Q: What does r2SCAN with HSE06 band edges give for a native gallium interstitial in strontium gallium oxide (Sr5Ga6O14) (space group P21/c, #14) (remark: further charges may be stable)?
A: The transition level above valence band (+3/+1) is 2.64 eV and the transition level below conduction band (+3/+1) is 2.12 eV.

Task: estimate the PBE0 result for the complex formed by a tin-on-gallium substitution and a calcium-on-gallium substitution in β-gallia (space group C2/m, #12).
Answer: binding energy (positive if they attract) (Ca_Ga(0) + Sn_Ga(+1) → Ca_Ga–Sn_Ga(+1)) 0.16 eV and binding energy (positive if they attract) (Ca_Ga(-1) + Sn_Ga(+1) → Ca_Ga–Sn_Ga(0)) 0.46 eV

Q: What does HSE06 give for indium gallium nitride (InGaN2) (space group I-42d, #122)?
A: The theoretical band gap is 1.53 eV.
Measurements on In0.5Ga0.5N (alloy, wurtzite, P63mc) find a band gap of 1.75 eV (film, 295 K, optical absorption).

Task: estimate the PBEsol result for Re2Co2Pd2GaAl (space group P-4m2, #115).
Answer: density of states within about 0.2 eV of the Fermi level 0.943 states/eV per atom, spin polarisation near the Fermi level 10.12 %, shear modulus (Hill average) 57.04 GPa, Young's modulus (Hill average) 158.2 GPa, elastic constant C11 258.2 GPa and elastic constant C12 209.0 GPa